DFT results

With a learned potential, on a structure that the potential relaxed and DFT didn't, we obtain for Li4GeO5 (Pm) an equilibrium volume V_0 from ML force field relaxation only (no DFT relaxation) of 8.26 A^3/atom, a MLIP formation energy (MLIP-relaxed structure, no DFT relaxation) of -1.953 eV per atom and an energy relative to competing phases from a machine-learning potential, on a geometry optimized with the potential but not with DFT of 108 meV per atom. Calculations on TaTlBr5Cl3 (P1) with r2SCAN+rVV10 yield a lowest zone-centre optical mode frequency of 21 cm^-1 and a highest zone-centre phonon wavenumber with the longitudinal-optical (LO) correction of 367 cm^-1. Measurements on KO3Cl (P21/m) find a volume of 17.05 Å³/atom (diffraction). With GGA-PBEsol, we obtain for KO3Cl phase II (R3m) an atomic volume of 16.2 A^3/atom. Calculations on the Ca-Lu-Pt compound Ca3Lu4Pt3 (P63mc) with GGA-PBE yield a magnetization M of 0.00 μ_B/atom. With r²SCAN, we obtain for LaRh (Cmcm) a density of 8.50 g/cm3, an energy of cohesion of 5.45 eV per atom and a Fermi-level density of states of 0.342 per eV per atom. With r2SCAN+D4, we obtain for Ga2PSCl (P3m1) a density of 3.56 g/cm3 and a decomposition energy (negative if stable) of 37 meV per atom. With GGA-PBE, we obtain for rock-salt LaS (-2.4% equibiaxial strain in (001), other strain components zero) a lowest Γ-point phonon frequency excluding acoustic modes (imaginary reported as negative) of 250.8 cm^-1. With PET-OMAD-S (machine-learned potential), we obtain for the Au-In compound AuIn2 (Fm-3m) (remark: without LO-TO splitting) a highest phonon wavenumber at q = 0 (without LO–TO splitting) of 116 cm^-1. Calculations on Cr2ReO6 (P42/mnm) with GGA-PBE yield a density of 6.92 g/cm3, a decomposition energy (negative if stable) of 38 meV per atom and an energy of cohesion of 5.67 eV per atom. Calculations on Na3Al3B4O12 (I-43d) with r²SCAN yield a magnetization M of 0.00 μ_B/atom. With GGA-PBEsol, we obtain for the yttrium aluminum oxide YAlO3 (R-3c) a calculated band gap of 5.04 eV. Calculations on Ca3YMg4 (Im-3m) (no spin) with GGA-PBE yield a density of 2.12 g/cm3, an energy of cohesion of 2.07 eV per atom and a Fermi-level density of states of 1.05 per eV per atom. With r²SCAN, we obtain for the Ta-W-Mo compound TaWMo2 (F-43m) a DOS near E_F (about ±0.2 eV) of 0.411 states/eV per atom, a mean Fermi speed of 7.588 10⁵ m/s, a Voigt–Reuss–Hill shear modulus of 116.0 GPa, a polycrystalline Young's modulus (Hill) of 304.0 GPa, an elastic tensor component C11 of 468.0 GPa and an elastic tensor component C12 of 167.2 GPa. Calculations on the strontium manganese nitride Sr3MnN3 (P63/m) (wavelength: 800, thickness: 10) with r²SCAN yield a ΔR between polarizations at 800 nm of 6 points. Calculations on the lead fluoride PbF4 (R3m) with r²SCAN yield a calculated band gap of 1.59 eV. Calculations on a (11-20)-oriented Sn2CGe surface (R3m) (7.8 Å thick) with revPBE (remark: doubtful: it includes the strain energy of another functional's geometry) yield a surface energy per unit area of 0.38 J m-2. With r2SCAN+rVV10, we obtain for AgPdBr5 (P-1) a density of 5.46 g/cm3, a decomposition energy (negative if stable) of 14 meV per atom and an energy of cohesion of 2.47 eV per atom. Experiment gives CuAlTe2 (chalcopyrite, I-42d) a band gap of 2.06 eV (300 K). Calculations on the copper aluminum telluride CuAlTe2 (R-3m) with r²SCAN yield a calculated band gap of 0.44 eV. With GW (G0W0 from PBE), we obtain for AlBAs2 (P3m1) a calculated direct band gap of 1.083 eV. Calculations on the cesium gold aluminum arsenide Cs2AuAlAs2 (P42/m) with r²SCAN yield a density of 5.36 g/cm3, a decomposition energy (negative if stable) of -4 meV per atom and an energy of cohesion of 3.02 eV per atom. Calculations on the lanthanum nickel boride LaNi4B4 (P42/n) with GGA-PBE yield an elastic shear modulus of 73.6 GPa and a Young's modulus of 194 GPa. With r²SCAN, we obtain for the Li-Zn-Ga compound Li2ZnGa (F-43m) an atomic volume of 14.2 A^3/atom. Calculations on the silver yttrium tungsten oxide AgYW2O8 (P-1) with r²SCAN yield a density of 7.45 g/cm3, a decomposition energy (negative if stable) of 51 meV per atom and an energy of cohesion of 6.23 eV per atom. Calculations on CsLuF4 (Cmcm) with r2SCAN+rVV10 yield an E_f of -3.94 eV per atom. With r²SCAN, we obtain for the lithium lead fluoride LiPbF3 (P63) a density of 7.07 g/cm3, a decomposition energy (negative if stable) of 33 meV per atom and an energy of cohesion of 4.18 eV per atom. Calculations on the palladium copper antimonide Pd2CuSb (P3m1) with DFT-LDA yield a DOS near E_F (about ±0.2 eV) of 0.444 states/eV per atom and a mean Fermi speed of 5.417 10⁵ m/s. With r²SCAN, we obtain for the sodium lithium sulfide NaLiS2 (P63/mmc) (remark: without LO-TO splitting) a highest phonon wavenumber at q = 0 (without LO–TO splitting) of 487 cm^-1. With vdW-DF2, we obtain for the Sr-Pd compound SrPd (Cmcm) an atomic volume of 29.5 A^3/atom. With r2SCAN+U, we obtain for the copper nickel palladium fluoride Cu2Ni2PdF10 (P21/c) a magnetization M of 0.00 μ_B/atom. Calculations on HgAg2SiSe4 (I-42m) with HSE06+D3 yield a calculated direct gap E_g^dir of 1.10 eV, a density of 6.38 g/cm3 and a decomposition energy (negative if stable) of 26 meV per atom. Calculations on the cesium barium tantalum sulfide CsBaTa2S6 (P-3m1) with r²SCAN yield an atomic volume of 25.5 A^3/atom. With r²SCAN, we obtain for the tantalum iron arsenide TaFeAs (Pnma) (spin-unpolarized) an elastic shear modulus of 114 GPa and a Young's modulus of 295 GPa.